Computed values

* Cd3Hg2Se5 [Imm2]: PET-OMAD-S (machine-learned potential) mean atomic volume 28.4 Å³ per atom
* monoclinic Sr2In3Ge [Cm, monoclinic]: r²SCAN mean atomic volume 28.6 Å³ per atom
* Ni7SbP2 [I4/mmm]: r²SCAN mean atomic volume 12.0 Å³ per atom
* rhombohedral ZnSiN2 [R3m, rhombohedral], under 5 GPa pressure: r²SCAN+D3(BJ) mean atomic volume 10.1 Å³ per atom
* trigonal Co3AuSn2 [P-3m1, trigonal], antiferromagnetic order between adjacent (11-20) planes: GGA-PBEsol mean atomic volume 14.2 Å³ per atom
* orthorhombic La4Pt2Pd2As3P [Imm2, orthorhombic]: MACE-MPA-0 (machine-learned potential) mean atomic volume 22.5 Å³ per atom
* monoclinic ScInSb2 [P2/m, monoclinic]: r²SCAN+rVV10 mean atomic volume 29.1 Å³ per atom
* NaCl-type TbS: r²SCAN mean atomic volume 21.2 Å³ per atom [observed: volume = 20.98 Å³/atom (diffraction)]
* orthorhombic Cd4P2I3 [Pbca, orthorhombic]: GGA-PBE mean atomic volume 30.2 Å³ per atom [observed: volume = 28.83 Å³/atom (diffraction)]
* hexagonal InGaO3 [P6_1, hexagonal]: PET-MAD-S 1.6 (machine-learned potential) mean atomic volume 15.6 Å³ per atom [observed: InGaO3 (P63/mmc): volume = 11.42 Å³/atom (diffraction)]
* orthorhombic NbPt2 [Immm, orthorhombic]: r²SCAN+rVV10 mean atomic volume 15.7 Å³ per atom [observed: volume = 15.60 Å³/atom (diffraction)]
* tetragonal MoWB [P4/mbm, tetragonal]: MACE-MPA-0 (machine-learned potential) mean atomic volume 12.2 Å³ per atom
* tetragonal SiGe9 [I-4m2, tetragonal], under uniaxial strain of +0.8% in the [110] direction: HSE mean atomic volume 22.7 Å³ per atom
* tetragonal Mo2RhCo [P4/mmm, tetragonal]: r²SCAN mean atomic volume 13.6 Å³ per atom
* orthorhombic Zr4Ta5Os2Al [Amm2, orthorhombic]: r²SCAN mean atomic volume 19.0 Å³ per atom
* hexagonal AgInS2 [P6_3mc, hexagonal]: r²SCAN mean atomic volume 21.7 Å³ per atom [observed: AgInS2 (R-3m): volume = 19.76 Å³/atom (diffraction)]
* tetragonal MnPd9Sb2 [P4/mmm, tetragonal]: r²SCAN mean atomic volume 15.8 Å³ per atom
* NaSrScF6 [P-31c]: r²SCAN mean atomic volume 15.5 Å³ per atom
* HoAu3 [Pmmn]: r²SCANh mean atomic volume 19.4 Å³ per atom [observed: volume = 19.13 Å³/atom (diffraction)]
* tetragonal Tl2CuCdF6 [I4/mmm, tetragonal]: r²SCAN mean atomic volume 15.5 Å³ per atom
* Ca2ScPt3Ge4 [P-4m2]: r²SCAN mean atomic volume 19.6 Å³ per atom
* cubic CuCr4AlSe8 [F-43m, cubic], under uniaxial strain of -1% in the [110] direction: PET-OMat-S (machine-learned potential) mean atomic volume 20.7 Å³ per atom
* tetragonal Hg4ZnSeTe4 [I-4m2, tetragonal], (001) in-plane biaxial strain of +2%: GGA-PBEsol mean atomic volume 32.4 Å³ per atom
* orthorhombic Rb2Ti2O5 [Pbam, orthorhombic]: r²SCAN mean atomic volume 14.8 Å³ per atom
* D022 VNi3 [I4/mmm, tetragonal]: optB88-vdW mean atomic volume 11.2 Å³ per atom [observed: volume = 11.14 Å³/atom (diffraction)]
* triclinic C6H12N4O8Si [P-1, triclinic]: rVV10 mean atomic volume 9.8 Å³ per atom [observed: volume = 10.42 Å³/atom (173 K, diffraction)]
* Au3InSn3 [R-3]: r²SCAN mean atomic volume 25.0 Å³ per atom
* monoclinic K2HgPu3O12 [C2/m, monoclinic]: r²SCAN mean atomic volume 16.8 Å³ per atom
* ScTi2Zn9 [R-3m]: r²SCAN mean atomic volume 15.1 Å³ per atom
* monoclinic NaAg2VS3Se [Cm, monoclinic]: GGA-PBEsol mean atomic volume 29.8 Å³ per atom
* stannite Cu2CdSiTe4 [I-42m, tetragonal]: PET-MAD-S 1.6 (machine-learned potential) mean atomic volume 28.0 Å³ per atom
* monoclinic K3Dy2BiTe6 [C2/m, monoclinic]: r²SCAN+rVV10 mean atomic volume 35.3 Å³ per atom